DFT results

NaPbZrVO6 (space group No. 160) | hybrid DFT (HSE06) | theoretical energy gap 2.91 eV
CuAlCl4 (space group No. 82) | DSH | theoretical energy gap 7.38 eV; vs experimental value: CuAlCl4 (P-42c): optical gap = 4.3 eV (powder, diffuse reflectance edge)
vanadomalayaite (CaVSiO5) | r2SCAN+U | theoretical energy gap 0.89 eV
TmPdBi (space group F-43m) | hybrid DFT (HSE06) (remark: 4f levels left out) | theoretical energy gap 0.00 eV
MoAs2 (space group Cmc21) | sX-LDA | theoretical energy gap 0.00 eV; vs experimental value: MoAs2 (C2/m): band gap = 0 eV (a metal, no gap)
Nb2Fe (space group No. 123) | DFT (r2SCAN) | theoretical energy gap 0.00 eV
TaW2Mo (space group No. 6) | r2SCAN+SOC | theoretical energy gap 0.00 eV
SrPdH4 (space group No. 15) | DD-RSH-CAM with spin-orbit coupling | theoretical energy gap 3.49 eV
PdTaF6 (space group No. 225), pressurized to 4 GPa | SOGGA | theoretical energy gap 0.00 eV
BaRuCl6 (space group No. 15) | hybrid DFT (HSE06) | theoretical energy gap 1.95 eV
ordered In0.8Al0.2Sb0.8As0.2 (space group No. 119) | B1WC | theoretical energy gap 0.43 eV
Au6GaSn (space group R-3) | DFT (r2SCAN) | theoretical energy gap 0.00 eV
MoAlO2 (space group No. 166), pressurized to 12 GPa | PBEsol+DMFT | theoretical energy gap 0.00 eV
chalcopyrite ZnSiP2 (space group I-42d) | B3LYP | theoretical energy gap 2.68 eV; vs experimental value: band gap = 2.1 eV (chalcopyrite, earlier experiments on single crystals)
H2MgO2 (space group Cm) | hybrid DFT (HSE06) | theoretical energy gap 6.52 eV
PdB (space group No. 129) | DFT (PBEsol) | theoretical energy gap 0.00 eV
La2FeN3 (space group C2/c) | DFT (r2SCAN) | theoretical energy gap 0.68 eV
Ti3CuN (space group P63/mmc), on the lattice of Ti3AuN | hybrid DFT (HSE06) | theoretical energy gap 0.00 eV
Ti3S2Se4 (space group P3m1), -1% biaxial strain in the (0001) plane | optB88-vdW | theoretical energy gap 0.00 eV
Na6MnS4 (space group No. 186) | DFT (r2SCAN) | theoretical energy gap 2.35 eV
ordered ZnSe0.5Te0.5 (space group No. 122) | WC | theoretical energy gap 1.01 eV; vs experimental value: ZnSe0.5Te0.5 (alloy, F-43m): band gap = 2.3 eV
BaRh (space group P63/mmc) | hybrid DFT (HSE06) | theoretical energy gap 0.00 eV
Pb2HgO2BrCl (space group Cm) | hybrid DFT (HSE06) | theoretical energy gap 3.25 eV
ScGa(BO3)2 (space group R-3) | hybrid DFT (HSE06) | theoretical energy gap 6.51 eV